r2SCAN predicts that a neutral hydrogen interstitial defect in trigonal CaInGaF6 (space group No. 149) (27-atom cell, from the pure elements) has an energy of formation of 1.6 eV. r2SCAN predicts that red zinc diphosphide has a hole effective mass m_h* in the (001) plane of 0.84 m_0 and a m_h* along c of 0.39 m_0. Measurements on ZnP2 (P21/c) find a hole mass of 4.27 m_e (along a, exciton reflectivity and transmission spectra). HSE06 predicts that the (110) facet of double perovskite Ba2MgUO6 (a half layer of O termination above Ba2MgUO2, from the bulk band edges) has a surface ionisation energy of 7.0 eV. r2SCAN gives monoclinic Gd2W2O9 (space group No. 14) a root mean square displacement (RMSD) of Gd along the crystallographic a axis at 298 K of 0.075 Å, a √⟨u_b²⟩ of Gd at 298 K of 0.074 Å, an rms displacement of Gd along c at 298 K of 0.076 Å, a root mean square displacement (RMSD) of W along the crystallographic a axis at 298 K of 0.056 Å, a √⟨u_b²⟩ of W at 298 K of 0.061 Å and an rms displacement of W along c at 298 K of 0.063 Å. r²SCAN+U shifted to the HSE06 gap predicts that CaFeV(P2O7)2 (space group P1) has a long-wavelength refractive index of 1.71, an electronic contribution to the dielectric constant of 2.91, a refractive index at 589 nm of 1.76, a birefringence in the long-wavelength limit of 0.052, a birefringence Δn at 589 nm of 0.073 and a photon energy at which the direct absorption coefficient reaches 1 μm⁻¹ of 2.38 eV. r2SCAN gives hexagonal LaRhIn (space group No. 189) an electron-phonon resistivity at 300 K of 95 μΩ·cm. r2SCAN predicts that orthorhombic LiAgZn6 (space group No. 25) has an atomic volume of 14 Å^3/atom. r²SCAN+rVV10 predicts that tetragonal Na2Ti3Te2 (space group No. 139) has a crystallographic density D_x of 4.46 g cm⁻³, a formation energy with respect to competing phases of 205 meV atom⁻¹, a cohesive energy of 3.67 eV atom⁻¹ and a total DOS at the Fermi energy of 0.70 per eV per atom. r2SCAN predicts that orthorhombic La2ZnGe6 (space group No. 64) has a per-atom electron population of the occupied La(5d) states of 2.2, an occupied La 5d band center relative to the Fermi level of -2.83 eV, a per-atom electron population of the occupied La(4f) states of 0.2, an occupied La 4f band center relative to the Fermi level of -1.79 eV, a per-atom electron population of the occupied Zn(3d) states of 9.9 and an occupied Zn 3d band center relative to the Fermi level of -7.89 eV. r²SCAN+rVV10 predicts that monoclinic PuTeCl (space group No. 11) has a net spin moment of 0.0 Bohr magnetons per atom. HSE06+SOC gives holes in trigonal K2PdF6 (potassium hexafluoropalladate(IV)) (space group No. 164) (remark: The holes are so heavy that they may hop rather than move in bands, which the calculation assumes) a thermopower at 600 K for a doping level of 1e+18 cm⁻³ of 837 uV/K, a thermopower at 600 K for a doping level of 1e+19 cm⁻³ of 639 uV/K, a thermopower at 600 K for a doping level of 1e+20 cm⁻³ of 440 uV/K and a thermopower at 600 K for a doping level of 1e+21 cm⁻³ of 240 uV/K. r²SCAN+SOC gives negative charge carriers (e⁻) in tetragonal Hf2FePdSb2 (space group No. 122) (remark: The undoped crystal's own electrons and holes change the coefficient by 10 μV/K or more up to 10¹⁹ per cm³ at 900 K, and the second set's often at heavier doping and lower temperature too. Those values hang on the gap, and on giving electrons and holes the same relaxation time. HSE06 gives these bands a gap of 1.20 eV) a thermopower at 900 K for a doping level of 1e+18 cm⁻³ of -307 uV/K, a thermopower at 900 K for a doping level of 1e+19 cm⁻³ of -512 uV/K, a thermopower at 900 K for a doping level of 1e+20 cm⁻³ of -342 uV/K and a thermopower at 900 K for a doping level of 1e+21 cm⁻³ of -172 uV/K.